Task: estimate the HSE06+D3 result for PbHg2SeS2 (space group C2).
Answer: atomic volume 24.8 Å³ per atom

Task: estimate the DFT (PBE) result for scandium orthotantalate (ScTaO4) (space group P21/c) (-2.4% isotropic strain within the (001) plane).
Answer: atomic volume 11.7 Å³ per atom

Q: What does DFT (PBEsol) give for AlB2N2P (space group P3m1) (+0.75% isotropic strain within the (0001) plane)?
A: The atomic volume is 9.6 Å³ per atom.

Q: What does DFT (r2SCAN) give for dimagnesium nickel tetrahydride (Mg2NiH4) (space group P-421c)?
A: The atomic volume is 9.9 Å³ per atom.
As measured, Mg2NiH4 (C2/m) has a volume of 9.81 Å³/atom (diffraction).